Simulation summary

[the study of a defect (r2SCAN+rVV10, along one configuration coordinate)] Be2SiS2Br4 (#72), Al(Si) (remark: relaxed again to a volume 9% smaller than its try's): width of the acceptor-related luminescence band at room temperature = 0.20 eV
[r2SCAN+rVV10] ZnLaCa2 (#139): heat of formation = -0.15 eV/atom
[r2SCAN with HSE06 band edges] SrVO5SeF (#61), H(i) (remark: further charges may be stable): ε(0/+) − Ev = 2.44 eV, donor ionization energy (0/+) = 2.05 eV
[r2SCAN] MnMgCs2H6 (#164): conduction-band density-of-states effective mass = 3.1 mₑ, effective density of states in the conduction band at 300 K = 1.4e+20 cm⁻³, energy offset of the next same-spin conduction band = 0.46 eV, m*_DOS,h = 23 mₑ, hole effective density of states (Nv) at 300 K = 2.7e+21 cm⁻³, energy offset ΔE to the next same-spin valence band = 0.41 eV
[PBEsol] Hf18MgLi5N24 (#164): net magnetization = 0.00 μB/atom
[r2SCAN] CuRhZrHf (#38): absorption cross section per unit volume of a small sphere in water from 400 to 700 nm = 16 μm²/μm³, absorption cross section per unit volume of a small sphere in water from 700 to 1350 nm = 4.7 μm²/μm³
[r2SCAN + spin-orbit coupling] HfCoSi (Pnma): orbital moment of Co for a-axis magnetisation = 0.041 μ_B, orbital magnetic moment of cobalt with spins along the b axis = 0.057 μ_B
[HSE06] Ta0.2857O0.7143 glass, Yb(Ta) (remark: this method missed its lab check; a learned potential made the glass; often inside a band): site-to-site standard deviation of the vertical transition level (0 → -1) relative to the valence band maximum = 0.17 eV
[r2SCAN] Hf3As (#15): mean atomic volume = 19.9 Å3/atom [measured: volume = 19.83 Å³/atom (diffraction)]
[r2SCAN] Al4Pt3PdBa2 (#115): CIELAB lightness = 83, colour parameter a* = -1, yellowness (b*) = 8, C* = 9
[HSE06] Ba3Sn2P4 (P21/c), interstitial H: ε(-/+) − Ev = 1.16 eV, Ec − ε(-/+) = 0.19 eV
[r2SCAN] BaGeN2 (Cmce): highest phonon frequency ω_max = 882 cm⁻¹, mean phonon frequency = 330 cm⁻¹, Debye temperature from the first moment of the phonon density of states = 632 K, largest phonon band gap = 55 cm⁻¹, vibrational energy at 0 K = 61.3 meV atom⁻¹, cv at 298 K = 0.328 J/(g K)
[r2SCAN+D3(BJ)] WSnS4 (#160): mean atomic volume = 20.2 Å3/atom
[r2SCAN] full-Heusler SnHfRu2 (remark: may be too low, without LO-TO splitting): highest phonon frequency ω_max = 255 cm⁻¹
[r2SCAN] YZr2Fe9 (R-3m): heat of formation = -0.12 eV/atom
[PBEsol] LiGe2 (#166), uniaxial [0001] strain of +3%, laterally clamped: calculated Eg = 0.00 eV
[r2SCAN+rVV10] C20H20F6O4PS8 (#2): ε2^inter(3 eV) = 2.1, ε2^inter(5 eV) = 2.3
[r2SCAN + spin-orbit coupling] FeRh4PdGa2 (P4/mmm): total spin magnetisation (μ₀M_spin) = 0.61 T
[r2SCAN] In4Pt2Ni (#166): spectral width of the indefinite-permittivity range = 0.00 eV, average interband contribution to Im(ε) in the 800–2500 nm range = 39
[r2SCAN] Ti3WNi2 (P4/mmm), on the lattice of Ti3WIr2: density of states within about 0.2 eV of the Fermi energy = 1.136 states/eV per atom, unscreened plasma energy averaged over polarisation directions = 4.257 eV, in-plane Drude plasma frequency = 4.555 eV, Drude plasma frequency for light polarized along c = 3.586 eV, ρ0λ averaged over transport directions = 8.650 10⁻¹⁶ Ω m², resistivity–mean free path product in the basal plane = 7.477 10⁻¹⁶ Ω m²
[GW (G0W0 from r2SCAN)] Ti4K2O9 (#12): calculated Eg = 5.33 eV [measured: band gap = 3.54 eV (optical absorption edge)]
[r2SCAN] TiZn2GeN4 (#82): heat of formation = -0.67 eV/atom
[r2SCAN] RuInSr2O6 (#14), for T = 600 K: third- to second-order force ratio F3/F2 in percent at classical thermal displacements = 22, four-phonon percentage of the total scattering rate of heat-carrying phonons = 17, percentage contribution of tunneling to thermal conductivity = 32
[HSE06] Zr2N2Se (#194): calculated Eg = 1.14 eV
[r2SCAN0+SOC] ZnCs2Cl2Br2 (#139): calculated direct gap Eg,dir = 5.277 eV
[PBEsol] Y6Rh4Zn3Au3 (Amm2): mean atomic volume = 19.9 Å3/atom
[r2SCAN with HSE06 band edges] Nb4N5 on Ge(110) (remark: this method failed its lab check): Schottky barrier to the conduction band = 0.62 eV, Schottky barrier to the valence band = 0.03 eV
[r2SCAN] CuY5Se4 (#12): closest Y–Cu contact distance = 2.75 angstrom, closest Y–Se contact distance = 2.86 angstrom
[PBEsol] Sn2Rh (#140), fixed CoSn2 cell: density of states within about 0.2 eV of the Fermi energy = 0.336 states/eV per atom, unscreened plasma energy averaged over polarisation directions = 5.458 eV, in-plane Drude plasma frequency = 5.890 eV, Drude plasma frequency for light polarized along c = 4.470 eV, ρ0λ averaged over transport directions = 14.02 10⁻¹⁶ Ω m², resistivity–mean free path product in the basal plane = 12.44 10⁻¹⁶ Ω m²
[r2SCAN] RuTiGe (#62), neutral Ge(Ti), relative to the pure elements, supercell of 24 atoms: defect formation enthalpy ΔHf = 2.73 eV
[r2SCAN+rVV10] SrBaSb (#216): PDOS(EF) of barium 5d orbitals per eV per atom of Ba = 0.69, PDOS(EF) of strontium 4d orbitals per eV per atom of Sr = 0.58, PDOS(EF) of antimony 5s orbitals per eV per atom of Sb = 0.030, PDOS(EF) of antimony 5p orbitals per eV per atom of Sb = 0.068
[r2SCAN] ZrV6Sn4 (R-3m): magnitude of the V quadrupole coupling constant = 6.75 MHz, highest-frequency V NQR line = 1.44 MHz